S2 Te1 Zn3 (space group P31, trigonal) | HSE06 | calculated minimum vertical gap between the valence and conduction bands: 2.45 eV | calculated band-gap energy (incl. SOC): 2.35 eV
F1 Li2 Mn1 O2 (space group P-1, triclinic) | HSE06 | calculated minimum vertical gap between the valence and conduction bands: 3.46 eV
O8 S1 Sc2 Se2 Zr4 (space group P-3m1, trigonal) | HSE06 | calculated minimum vertical gap between the valence and conduction bands: 2.22 eV | calculated band-gap energy (incl. SOC): 1.71 eV
Li6Ge2O7 (space group P21/c) | HSE06 | calculated minimum vertical gap between the valence and conduction bands: 5.91 eV | calculated band-gap energy (incl. SOC): 5.91 eV
Na2NdBiS4 (space group P2/m) | HSE06 (remark: 4f levels left out) | calculated minimum vertical gap between the valence and conduction bands: 2.85 eV
As1 P1 S3 (space group Ima2, orthorhombic) | HSE06 | calculated minimum vertical gap between the valence and conduction bands: 2.44 eV | calculated band-gap energy (incl. SOC): 2.40 eV
O6 Sn1 Te1 Zn1 (space group P-31c, trigonal) | HSE06 | calculated minimum vertical gap between the valence and conduction bands: 2.52 eV | calculated band-gap energy (incl. SOC): 2.52 eV | calculated smallest same-k valence-to-conduction gap with SOC: 2.52 eV
Mg2(CH2O2N)(BO3) (space group C2, monoclinic) | HSE06 | calculated minimum vertical gap between the valence and conduction bands: 6.69 eV
PbMnZrO5 (space group R32) | r2SCAN+U+rVV10 | calculated minimum vertical gap between the valence and conduction bands: 1.53 eV
As4 Be1 Ge2 Zn1 (space group I-42m, tetragonal) | HSE06 | calculated minimum vertical gap between the valence and conduction bands: 0.72 eV | calculated band-gap energy (incl. SOC): 0.35 eV | volumetric mass density: 5.11 g/cm^3 | decomposition energy (negative if stable): 17 meV/atom
manganese bromide (MnBr2) (space group P-3m1, trigonal) | PBE0 | calculated minimum vertical gap between the valence and conduction bands: 5.51 eV [lab value: MnBr2 (P-3m1): band gap = 5.1 eV (film, 2 layers, 1.7 K, scanning tunnelling spectroscopy)]
F1 O4 Rb3 (space group Immm, orthorhombic) | HSE06 | calculated minimum vertical gap between the valence and conduction bands: 2.31 eV